1. Ta2NbRu [P4/mmm]: r2SCAN meta-GGA energy above hull 16 meV/atom, cohesive energy 7.46 eV/atom, states at Fermi level 0.40 per eV per atom, unenhanced Sommerfeld coefficient 3.80 mJ/(mol K²), density 13.73 g/cm³, formation energy with spin-orbit coupling -0.305 eV/atom
2. NaPb₂OsO₆ [P2₁/c, #14]: r2SCAN meta-GGA energy above hull 0.0 meV/atom, cohesive energy 4.53 eV/atom, states at Fermi level 0.28 per eV per atom, unenhanced Sommerfeld coefficient 6.7 mJ/(mol K²), density 8.81 g/cm³, formation energy with spin-orbit coupling -1.277 eV/atom
3. PtTe [P4₂/mmc, #131]: r2SCAN+rVV10 energy above hull 116 meV/atom, cohesive energy 4.56 eV/atom, states at Fermi level 0.09 per eV per atom, unenhanced Sommerfeld coefficient 0.44 mJ/(mol K²), density 10.24 g/cm³, formation energy with spin-orbit coupling -0.200 eV/atom; vs observed: PtTe (R-3m): Sommerfeld coefficient 3 mJ/(mol K²) (from 0.63 to 2.3 K, from the heat capacity, on a single crystal)
4. Fe₂NbSi [Fm3̄m, #225]: r2SCAN meta-GGA energy above hull 161 meV/atom, cohesive energy 5.37 eV/atom, states at Fermi level 0.30 per eV per atom, unenhanced Sommerfeld coefficient 2.80 mJ/(mol K²), density 7.71 g/cm³
5. Mg₆PdIn [P4/mmm, #123]: r2SCAN meta-GGA energy above hull 45 meV/atom, cohesive energy 2.32 eV/atom, states at Fermi level 0.30 per eV per atom, unenhanced Sommerfeld coefficient 5.60 mJ/(mol K²), density 3.80 g/cm³
6. HfZrNi [Fmmm, #69]: r2SCAN meta-GGA energy above hull 19 meV/atom, cohesive energy 5.88 eV/atom, states at Fermi level 0.76 per eV per atom, unenhanced Sommerfeld coefficient 5.40 mJ/(mol K²), density 10.1 g/cm³, formation energy with spin-orbit coupling -0.321 eV/atom
7. Sc3Rh2Al9 [Immm]: r2SCAN meta-GGA energy above hull 84 meV/atom, cohesive energy 4.62 eV/atom, states at Fermi level 0.24 per eV per atom, unenhanced Sommerfeld coefficient 8.1 mJ/(mol K²), density 4.11 g/cm³
8. LaHg₂Cd [Fm3̄m, #225]: r2SCAN meta-GGA energy above hull 0.0 meV/atom, cohesive energy 2.00 eV/atom, states at Fermi level 0.41 per eV per atom, unenhanced Sommerfeld coefficient 3.88 mJ/(mol K²), density 10.74 g/cm³, formation energy with spin-orbit coupling -0.558 eV/atom
9. EuTa₂N₄ [Cmcm, #63]: r2SCAN meta-GGA energy above hull 0.0 meV/atom, cohesive energy 6.73 eV/atom, states at Fermi level 0.47 per eV per atom, unenhanced Sommerfeld coefficient 7.77 mJ/(mol K²), density 11.16 g/cm³, formation energy with spin-orbit coupling -1.409 eV/atom
10. LaAg₄Al₂ [I4/mmm, #139]: r2SCAN meta-GGA energy above hull 44 meV/atom, cohesive energy 3.49 eV/atom, states at Fermi level 0.40 per eV per atom, unenhanced Sommerfeld coefficient 6.58 mJ/(mol K²), density 7.68 g/cm³
11. CuPdAsS2 [Cmc21]: r2SCAN meta-GGA energy above hull 0.0 meV/atom, cohesive energy 3.73 eV/atom, states at Fermi level 0.29 per eV per atom, unenhanced Sommerfeld coefficient 3.40 mJ/(mol K²), density 5.82 g/cm³
12. Sc₅SiS₅ [C2/m, #12]: r2SCAN meta-GGA energy above hull 31 meV/atom, cohesive energy 5.54 eV/atom, states at Fermi level 0.21 per eV per atom, unenhanced Sommerfeld coefficient 5.3 mJ/(mol K²), density 3.16 g/cm³
13. Ca₃OsN₃ [Cmcm, #63]: r2SCAN meta-GGA energy above hull 0.0 meV/atom, cohesive energy 4.98 eV/atom, states at Fermi level 0.24 per eV per atom, unenhanced Sommerfeld coefficient 3.99 mJ/(mol K²), density 5.35 g/cm³, formation energy with spin-orbit coupling -0.877 eV/atom
14. Y₅Co₂Ag [I4/mcm, #140]: r2SCAN meta-GGA energy above hull 43 meV/atom, cohesive energy 4.21 eV/atom, states at Fermi level 0.75 per eV per atom, unenhanced Sommerfeld coefficient 14.08 mJ/(mol K²), density 5.79 g/cm³
15. CaNiPdSi₂ [I4̄m2, #119]: r2SCAN meta-GGA energy above hull 30 meV/atom, cohesive energy 4.74 eV/atom, states at Fermi level 0.53 per eV per atom, unenhanced Sommerfeld coefficient 6.30 mJ/(mol K²), density 5.33 g/cm³
16. Ba₂ScIrO₆ [Fm3̄m, #225]: r2SCAN meta-GGA energy above hull 0.0 meV/atom, cohesive energy 5.87 eV/atom, states at Fermi level 0.28 per eV per atom, unenhanced Sommerfeld coefficient 6.7 mJ/(mol K²), density 7.47 g/cm³, formation energy with spin-orbit coupling -2.659 eV/atom
17. Li2MnAsO6 [C2]: r2SCAN+U energy above hull 158 meV/atom, states at Fermi level 0.19 per eV per atom, unenhanced Sommerfeld coefficient 4.4 mJ/(mol K²), density 4.05 g/cm³
18. Ca₃MgP [P2₁/m, #11]: r2SCAN+rVV10 energy above hull 57 meV/atom, cohesive energy 3.07 eV/atom, states at Fermi level 0.39 per eV per atom, unenhanced Sommerfeld coefficient 4.55 mJ/(mol K²), density 1.93 g/cm³
19. Sc₂Ni₃IrSi₄ [P4̄m2, #115]: r2SCAN meta-GGA energy above hull 0.0 meV/atom, cohesive energy 5.67 eV/atom, states at Fermi level 0.37 per eV per atom, unenhanced Sommerfeld coefficient 8.8 mJ/(mol K²), density 6.76 g/cm³, formation energy with spin-orbit coupling -0.881 eV/atom
20. Co₂PdZn₈ [Immm, #71]: r2SCAN meta-GGA energy above hull 92 meV/atom, cohesive energy 2.39 eV/atom, states at Fermi level 0.35 per eV per atom, unenhanced Sommerfeld coefficient 9.1 mJ/(mol K²), density 8.31 g/cm³
21. Ti₈C₃ON₃ [R3̄m, #166]: r2SCAN meta-GGA energy above hull 75 meV/atom, cohesive energy 6.74 eV/atom, states at Fermi level 0.58 per eV per atom, unenhanced Sommerfeld coefficient 20.4 mJ/(mol K²), density 5.11 g/cm³
22. MgRh₄Ir [C2/m, #12]: r2SCAN meta-GGA energy above hull 99 meV/atom, cohesive energy 5.21 eV/atom, states at Fermi level 1.33 per eV per atom, unenhanced Sommerfeld coefficient 18.78 mJ/(mol K²), density 12.28 g/cm³, formation energy with spin-orbit coupling -0.117 eV/atom
23. CaY₅In₆ [Immm, #71]: r2SCAN meta-GGA energy above hull 15 meV/atom, cohesive energy 3.69 eV/atom, states at Fermi level 0.46 per eV per atom, unenhanced Sommerfeld coefficient 13.1 mJ/(mol K²), density 6.09 g/cm³
24. CsRb₂PuI₈ [P2/m, #10]: r2SCAN+rVV10 energy above hull 24 meV/atom, cohesive energy 2.85 eV/atom, states at Fermi level 0.34 per eV per atom, unenhanced Sommerfeld coefficient 9.7 mJ/(mol K²), density 4.98 g/cm³, formation energy with spin-orbit coupling -1.365 eV/atom
25. YSc3Ru2 [P4/mmm]: r2SCAN meta-GGA energy above hull 54 meV/atom, cohesive energy 5.22 eV/atom, states at Fermi level 0.73 per eV per atom, unenhanced Sommerfeld coefficient 10.32 mJ/(mol K²), density 5.75 g/cm³
26. La₃Ga₂Si [Pnma, #62]: r2SCAN meta-GGA energy above hull 80 meV/atom, cohesive energy 4.36 eV/atom, states at Fermi level 0.58 per eV per atom, unenhanced Sommerfeld coefficient 8.28 mJ/(mol K²), density 5.78 g/cm³
27. NiSi [Pmmn, #59]: r2SCAN meta-GGA energy above hull 61 meV/atom, cohesive energy 5.07 eV/atom, states at Fermi level 0.25 per eV per atom, unenhanced Sommerfeld coefficient 1.18 mJ/(mol K²), density 6.37 g/cm³; vs observed: NiSi (Pnma): Sommerfeld coefficient 1.73 mJ/(mol K²), density 5.93 g/cm³
28. Ta6Nb3Mo [P21/m]: r2SCAN meta-GGA energy above hull 18 meV/atom, cohesive energy 7.30 eV/atom, states at Fermi level 1.15 per eV per atom, unenhanced Sommerfeld coefficient 27.0 mJ/(mol K²), density 13.65 g/cm³, formation energy with spin-orbit coupling -0.037 eV/atom
29. Sr6Mg5In [Cmmm]: r2SCAN meta-GGA energy above hull 47 meV/atom, cohesive energy 1.95 eV/atom, states at Fermi level 0.78 per eV per atom, unenhanced Sommerfeld coefficient 22.1 mJ/(mol K²), density 2.92 g/cm³
30. Ni₂BiS [Pmma, #51]: r2SCAN+rVV10 energy above hull 48 meV/atom, cohesive energy 4.11 eV/atom, states at Fermi level 0.54 per eV per atom, unenhanced Sommerfeld coefficient 5.04 mJ/(mol K²), density 8.48 g/cm³, formation energy with spin-orbit coupling -0.225 eV/atom
31. CaLaIrGa [Amm2]: r2SCAN meta-GGA energy above hull 24 meV/atom, cohesive energy 4.66 eV/atom, states at Fermi level 0.62 per eV per atom, unenhanced Sommerfeld coefficient 5.88 mJ/(mol K²), density 7.36 g/cm³, formation energy with spin-orbit coupling -0.648 eV/atom
32. Ir₂PdZn₄ [I4/mmm, #139]: r2SCAN meta-GGA energy above hull 25 meV/atom, cohesive energy 3.81 eV/atom, states at Fermi level 0.18 per eV per atom, unenhanced Sommerfeld coefficient 2.94 mJ/(mol K²), density 11.89 g/cm³, formation energy with spin-orbit coupling -0.336 eV/atom